NbAu in Cmme | r2SCAN meta-GGA (remark: with spin-orbit coupling) | signed distance to the hull of all other phases (positive above) 51 meV per atom
CdZn$_2$SeTe$_2$ in #44 | r2SCAN meta-GGA | lowest optical phonon frequency at Γ (imaginary shown as negative) 48.22 cm-1 | isotropic average of the lattice thermal conductivity tensor at 300 K 7.183 W/(m·K) | isotropic average of the lattice thermal conductivity tensor at 300 K in the absence of isotopic disorder 7.367 W/(m·K)
Ca$_2$Ga in #62 | r2SCAN meta-GGA | modulus of rigidity 17.5 GPa | E-modulus 44.2 GPa | Poisson's ratio (μ) 0.26 | calculated density 2.85 g/cm^3 | bulk modulus −V(∂P/∂V) 30.6 GPa | A^U 0.58
Al$_2$GeS$_4$ in #66 | r2SCAN meta-GGA | hull distance 128 meV per atom | cohesive energy E$_c$ 4.12 eV atom⁻¹ | calculated density 2.89 g/cm^3
I-Cu$_2$WS$_4$ in #121, Ta$_{\mathrm{W}}$ defect, growth conditions most conducive to defect formation | r2SCAN+rVV10 with HSE06 band edges (remark: further charges may be stable) | formation energy (E$_F$ = E$_g$/2) 0.22 eV
ordered NpBr$_{0.5}$Cl$_{2.5}$ in #6 | r2SCAN+U | magnetisation μ$_{0M}$ 0.44 T
ordered SnS$_{0.25}$Se$_{0.5}$Te$_{0.25}$ in #123 | DFT (PBEsol) | K$_0$ 54 GPa
Mn$_9$(PO$_4$)$_8$ in #2 | r2SCAN+U | occupation n_3d per Mn atom 5.0 | barycentre of the filled part of the Mn 3d band referenced to the valence band edge E$_v$ -3.95 eV | occupation n_3p per P atom 1.0 | barycentre of the filled part of the P 3p band referenced to the valence band edge E$_v$ -6.56 eV | occupation n_2p per O atom 5.0 | barycentre of the filled part of the O 2p band referenced to the valence band edge E$_v$ -4.39 eV
Ta$_2$VFe in #123 | DFT (PBEsol) | net spin moment 0.05 μB per atom
Li$_3$PaSe$_4$ in #13 | r2SCAN meta-GGA | calculated band gap 1.57 eV
BeCdSi2P4 in I-4, Dy on Cd's site, in the growth that favours it most | r2SCAN with HSE06 band edges | E$_{form}$ at the VBM (q = +1) 1.08 eV | E$_{form}$ at the VBM (q = 0) 2.89 eV | E$_{form}$ at the VBM (q = -1) 5.17 eV | E$_{form}$ at the VBM (q = -2) 7.59 eV
Ba$_7$Cu$_3$H$_{17}$ in #159 | r2SCAN meta-GGA | B/G ratio 1.99 | longitudinal sound velocity 3.54 km/s | S-wave velocity V$_S$ 1.94 km/s | average sound velocity 2.17 km/s | Θ$_D$ 253 K | glass limit of κ$_{lat}$ 0.64 W/(m·K)
Ba$_2$YV$_3$O$_{11}$ in #14 | r2SCAN shifted to the HSE06 gap | RI (long-wavelength limit) 1.96 | ε$_{inf}$ 3.85 | RI at 589 nm 2.01 | optical anisotropy Δn in the long-wavelength limit 0.066 | 589 nm birefringence 0.070 | V-number 30
La$_6$IrTe$_2$ in #157 | optB88-vdW | average DOS within approximately ±0.4 eV of the Fermi level 1.102 states/eV per atom
ZnSnSbAs in #9 | r2SCAN+rVV10 | formation energy -0.15 eV atom⁻¹
fluorite-type CoSi$_2$, dilute B$_{\mathrm{Si}}$ defect | r2SCAN meta-GGA (remark: with a chemical potential of -0.25 eV for the replaced atom) | solution energy relative to the elemental solute 1.85 eV
tetragonal Mo$_5$Si$_3$ in #140 | PBE+D3 | cell parameter a 9.590 Å | unit-cell edge length c 4.863 Å; vs experimental value: a = 9.642, c = 4.909 Å
(NH4)2NaAlF6 in Fm-3m, electrons | HSE06+SOC | Seebeck coefficient (1e+18 cm⁻³ doping, 300 K) -413 μV K⁻¹ | Seebeck coefficient (1e+19 cm⁻³ doping, 300 K) -221 μV K⁻¹ | Seebeck coefficient (1e+20 cm⁻³ doping, 300 K) -72 μV K⁻¹
ThRh$_2$ in #194 | r2SCAN meta-GGA (remark: without LO-TO splitting) | highest Γ-point phonon frequency 146 cm-1
Mg$_2$Sn$_2$AsP$_3$ in #5 | r2SCAN and r2SCAN+rVV10 | ε$_{inf}$ 8.45 | lattice contribution to the static dielectric constant 2.47 | refractive index (RI) 2.91 | refractive index anisotropy (Δn) 0.104 | below-bandgap Fresnel reflectance 0.238 | electronic part of the polarisability (α$_{el}$) 34.6 Å³ per formula unit
Sr2B5O9(OH)·H2O in P1 | r2SCAN meta-GGA | single-crystal elastic constant C11 124 GPa | single-crystal elastic constant C12 52.5 GPa | single-crystal elastic constant C13 29.0 GPa | single-crystal elastic constant C22 193 GPa | single-crystal elastic constant C23 29.7 GPa | single-crystal elastic constant C33 143 GPa
Mg2ZnS3 in Cc, Li on Mg's site, site 4a at 0 0.08 0 | r2SCAN with HSE06 band edges | 300 K emission peak width (FWHM) for capture of a CBM electron by the 0 charge state 0.45 eV
La$_2$MgZnTe$_5$ in #36, Li$_{\mathrm{Mg}}$ defect | HSE06 hybrid DFT | transition level ε(-/0) measured from the VBM 0.02 eV | transition level ε(-/0) measured down from the CBM 1.36 eV
KTlSeO4 in Cmcm | r2SCAN shifted to the HSE06 gap+SOC | optical absorption edge at 1 μm⁻¹ (direct transitions only) 4.84 eV | calculated optical absorption onset relative to E$_g$ 0.06 eV | optical absorption edge at 10 μm⁻¹ (direct transitions only) 4.95 eV | direct-transition absorption coefficient α(589 nm) 0.00 per μm | maximum theoretical PV efficiency for a 0.5-micrometer-thick absorber (direct absorption only) 0.0 %
Y$_2$CrAlO$_6$ in #123 | HSE06+BSE (remark: not the ground state) | binding energy of the lowest Q = 0 exciton 2.288 eV
Ruddlesden-Popper Ba$_2$ZrO$_4$, uniaxially strained by +3% along [001], zero transverse strain | WC | absorption edge at α = 10 μm⁻¹ 4.103 eV | reflectivity R(λ = 589 nm) 14.84 % | RI at 589 nm 2.253 | imaginary part of the refractive index at 589 nm 0.000 | RI at 193 nm 2.162 | imaginary part of the refractive index at 193 nm 1.035
(010)-oriented Ba$_3$Ga$_4$O$_9$ surface in #2, Ba-terminated, with O beneath, from the bulk band edges | HSE06 hybrid DFT | surface ionization potential 5.20 eV
SrRhGa$_3$ in #194 | r2SCAN meta-GGA | avg. Bader charge (Sr) 1.30 e | avg. Bader charge (Rh) -0.83 e | avg. Bader charge (Ga) -0.16 e
Ba$_2$BiOsO$_6$ in #148 | HSE06 hybrid DFT | calculated E$_g$ (direct) 2.38 eV
Hg$_6$As$_2$ICl$_2$ in #2 | r2SCAN+rVV10 | plasma energy 3.34 eV | root-mean-square Fermi velocity 13.5 ×10⁵ m/s | interconnect figure of merit ρλ 62.1 ×10⁻¹⁶ Ω m² | minimum plasma frequency 0.53 eV | plasma frequency along the direction where it is highest 5.67 eV | product of bulk resistivity and mean free path (ρ$_{0λ}$) along the optimal axis 21.9 ×10⁻¹⁶ Ω m²
ruthenium diboride contact on zinc oxide (0001) | r2SCAN with HSE06 band edges (remark: this method failed its lab check) | φ$_{Bn}$ -1.38 eV | φ$_{Bp}$ 3.88 eV
Ag$_7$Cu in #123, under biaxial strain of -1% in the (110) plane | MACE-MPA-0 (machine-learned potential) | strain-induced change in total energy 0.907 meV per atom | mean in-plane stress (negative in compression) -0.876 GPa